formula, symmetry, functional, result, experiment
La2Cr2Si2N, C2/m, r²SCAN + spin-orbit coupling, magnetic anisotropy constant 0.17 MJ/m³; magnetic anisotropy energy 0.067 meV per magnetic atom, -
Rh2CrGa, Fm-3m, r²SCAN + spin-orbit coupling, magnetic anisotropy constant 0.21 MJ/m³; magnetic anisotropy energy 0.072 meV per magnetic atom, -
Sc5MnCo6, Immm, r²SCAN + spin-orbit coupling, magnetic anisotropy constant 0.075 MJ/m³; magnetic anisotropy energy 0.012 meV per magnetic atom; magnetic hardness parameter 0.85; bound on the energy product 26 kJ/m³; spin magnetisation 0.36 T, -
CoPd3, I4/mmm, r²SCAN + spin-orbit coupling, magnetic anisotropy constant 1.05 MJ/m³; magnetic anisotropy energy 0.37 meV per magnetic atom; magnetic anisotropy field 4.1 T; magnetic hardness parameter 1.77; bound on the energy product 83 kJ/m³; spin magnetisation 0.65 T, "Co0.25Pd0.75 (alloy, Fm-3m): magnetic anisotropy constant 0.07 MJ/m³ (perpendicular film anisotropy Ku = MsHk/2, 50 nm sputtered film on MgO seed, nominal composition, approximate); CoPd3 (alloy, Fm-3m): saturation moment per atom 0.85 μB (magnetic induction)"
Ag2MnGeS4, I-42m, r²SCAN + spin-orbit coupling, magnetic anisotropy constant 0.0016 MJ/m³; magnetic anisotropy energy 0.0018 meV per magnetic atom, -
MnRh6Pd, P4/mmm, r²SCAN + spin-orbit coupling, magnetic anisotropy constant 0.46 MJ/m³; magnetic anisotropy energy 0.32 meV per magnetic atom, -
Mn2Pd9Sb, P4/mmm, r²SCAN + spin-orbit coupling, magnetic anisotropy constant -0.16 MJ/m³; magnetic anisotropy energy -0.092 meV per magnetic atom; spin magnetisation 0.62 T, -
TiVBi, I4/mmm, r²SCAN + spin-orbit coupling, magnetic anisotropy constant 1.34 MJ/m³; magnetic anisotropy energy 0.54 meV per magnetic atom, -
Fe2Pd6Al, Fmmm, r²SCAN + spin-orbit coupling, magnetic anisotropy constant 0.19 MJ/m³; magnetic anisotropy energy 0.077 meV per magnetic atom; magnetic anisotropy field 0.69 T; magnetic hardness parameter 0.70; bound on the energy product 98 kJ/m³; spin magnetisation 0.70 T, -